* tetragonal RbLiS in No. 129: DFT-r2SCAN density 2.92 g/cc, cohesive energy per atom 3.14 eV atom⁻¹
* trigonal Ca2Ga6Al in No. 164: DFT-r2SCAN principal EFG component Vzz at the Ca site 0.74 ×10²¹ V/m², EFG asymmetry parameter η at the Ca site 0.00, size of the Ca NMR quadrupolar coupling CQ 0.735 MHz, highest nuclear quadrupole resonance frequency of calcium 0.157 MHz, principal EFG component Vzz at the Ga site -4.85 ×10²¹ V/m², EFG asymmetry parameter η at the Ga site 0.74
* monoclinic yttrium niobate (YNbO4) in No. 13, -2.4% uniaxial strain along [100]: optB88-vdW calculated energy band gap 3.48 eV [experimental value: unstrained YNbO4 (C2/c): band gap = 4.1 eV]
* monoclinic ordered GaI0.5Br0.5 in No. 12: r²SCAN+D3(BJ) volume per atom 34.5 Å³ per atom
* film of TiSi2 on BeTe(110): DFT-r2SCAN interfacial energy σ 1.20 J/m²
* hexagonal NbAu2 in No. 191, at 12 GPa: optB88-vdW lowest zone-center optical phonon frequency (negative if imaginary) 55.15 cm-1
* orthorhombic zinc selenite (ZnSeO3) in No. 62, Cl-for-O substitution (ClO), site 8d at 0.19 0.08 0.37: r²SCAN with HSE06 band edges ε(+/0) − Ev 3.02 eV, Ec − ε(+/0) 2.15 eV, ε(0/-) − Ev 3.80 eV, Ec − ε(0/-) 1.37 eV
* orthorhombic Sc2PdZn5 in No. 63: DFT-r2SCAN plasma energy 4.19 eV, Fermi velocity vF (rms) 5.27 ×10⁵ m/s, bulk resistivity × electron mean free path 15.6 ×10⁻¹⁶ Ω m², ωp,min 3.32 eV, maximum plasma frequency 5.27 eV, ρλ product along the best axis 10.4 ×10⁻¹⁶ Ω m²
* hexagonal Bi2Si3O9 in No. 176, Rh-for-Bi substitution (RhBi), 1 in 4: DFT-HSE06 ΔE_sub 3.24 eV
* tetragonal CdSnP2(110) on a chalcopyrite MgGeAs2(110) substrate: r²SCAN+rVV10 W_sep 1.66 J/m², shortest cross-interface distance d_min 2.33 Å, interface dipole Δ 0.18 eV
* La3RhAg2In3 in P-62m: DFT-r2SCAN volume per atom 25.1 Å³ per atom
* tetragonal Sc3Se4 in No. 139, (100) surface plane: RPBE ΔE_ads(CO) at the RPBE level -0.51 eV
* AlSb/InSb0.25As0.75 heterojunction on a (110) InAs0.8125Sb0.1875 substrate: HSE06 + spin-orbit coupling conduction band discontinuity ΔEc (positive if higher in the second layer) -1.40 eV, valence band discontinuity ΔEv (positive if higher in the first layer) -0.0772 eV, calculated energy gap of the first layer 1.54 eV, calculated energy gap of the second layer 0.0629 eV
* orthorhombic Ti2NbVO8 in No. 71, Zr-for-Ti substitution (Zr_Ti), 1 in 8: DFT-r2SCAN total spin magnetic moment of the cell 8 μB, maximum local spin moment 1.549 μB
* tetragonal calcium tungstate: AM05 (remark: doubtful) directionally averaged hole effective mass (harmonic mean) 2.151 m_0
* orthorhombic La2AgAl in No. 25: DFT-r2SCAN ρλ along the worst axis 28.3 ×10⁻¹⁶ Ω m²
* Na2Ba2O in P63/mmc: DFT-r2SCAN minimum plasma frequency over polarization directions 1.90 eV, intermediate principal plasma energy normalized to the largest 0.82, solar absorptance of a flat surface 38 %, luminous transmittance in daylight (10 nm film) 71 %, plasmonic figure of merit −ε′/ε″ at 633 nm 1.06, reflectivity R(λ = 633 nm) 58 %
* wurtzite CdS in P63mc, Cd 3d core level, reference: cadmium, in space group 194: DFT-r2SCAN binding energy with respect to the top of the valence band 404.03 eV, core-level shift (CLS) -1.17 eV, initial-state contribution to the core-level shift -2.34 eV, final-state contribution to the core-level shift 1.17 eV
* trigonal K3H2Cl in No. 164: r²SCAN+rVV10 electron occupation of the 3p subshell per potassium atom 6.0, barycentre of the filled part of the K 3p band referenced to the valence band edge Ev -12.69 eV, electron occupation of the 1s subshell per hydrogen atom 1.6, barycentre of the filled part of the H 1s band referenced to the valence band edge Ev -0.17 eV, electron occupation of the 3p subshell per chlorine atom 5.8, barycentre of the filled part of the Cl 3p band referenced to the valence band edge Ev -2.28 eV
* triclinic BaBiNpO2 in No. 1: r²SCAN+rVV10 total spin magnetic moment with spin-orbit coupling 3.12 μB per formula unit
* monoclinic LiTlHPO3 in No. 5: r²SCAN+rVV10 and r²SCAN (remark: signs depend on the cell's orientation) piezoelectric strain coefficient d14 8.8 pC/N, piezoelectric strain coefficient d16 -7.9 pC/N, piezoelectric strain coefficient d21 4.2 pC/N, piezoelectric strain coefficient d22 -3.8 pC/N, piezoelectric strain coefficient d23 -1.0 pC/N, piezoelectric strain coefficient d25 3.6 pC/N
* C6H24Ba2N2NiO24 in P-1: r²SCAN+U+rVV10 shortest O–H distance 0.97 Å, shortest C–H distance 1.09 Å, shortest O–N distance 1.24 Å, shortest C–O distance 1.25 Å, shortest Ni–O distance 2.01 Å, shortest Ba–O distance 2.74 Å
* monoclinic arsenic monoselenide (AsSe) in No. 14: TASK calculated min. direct gap minus Eg (TASK mGGA) 0.35 eV
* orthorhombic Co2AgZn3 in No. 65: DFT-r2SCAN density of states at the Fermi energy 0.24 per eV per atom
* cubic UCo4Al in No. 216: MACE-MPA-0 (machine-learned potential) polycrystalline longitudinal sound velocity 4.494 km/s, vt (polycrystal) 1.756 km/s, elastic-constant Debye temperature TD 250.8 K
* Hg2ReO5 in P-1: DFT-r2SCAN rigidity modulus 7 GPa, Young's modulus E 19 GPa
* HfGeS in I4/mmm: DFT-r2SCAN principal EFG component Vzz at the Hf site -4.78 ×10²¹ V/m², EFG asymmetry parameter η at the Hf site 0.00, size of the Hf NMR quadrupolar coupling CQ 389 MHz, highest nuclear quadrupole resonance frequency of hafnium 83.5 MHz, principal EFG component Vzz at the Ge site -12.1 ×10²¹ V/m², EFG asymmetry parameter η at the Ge site 0.29
* La4CmN5 in I4: DFT-r2SCAN spacing between the uppermost valence band and the next one of like spin 0.00 eV
* ZrPO4 in Cm: DFT-r2SCAN bulk modulus B 88 GPa
* triclinic bismuth diselenide (BiSe2) in No. 1: r²SCAN+rVV10 hole DOS mass mdh 1.6 m_0, effective DOS Nv (T = 300 K) 5e+19 cm⁻³, splitting of the top two valence bands 0.27 eV
* Lu5Si9N17 in P-42m: an estimate of Ce³⁺'s light (r²SCAN+U ΔSCF and a learned potential's force constants) (remark: in a strongly distorted host) estimated ΔE_Stokes(Ce³⁺) 0.15 eV, estimated spectral width of each of the two luminescence bands of trivalent cerium at 300 K 163 meV
* BaSrCaFeO5 in Imm2, at 8 GPa: PBEsol+DMFT highest long-lived on-site d-electron moment in the paramagnetic (PM) phase 2.055 μB, highest instantaneous on-site magnetic moment of the d electrons 2.368 μB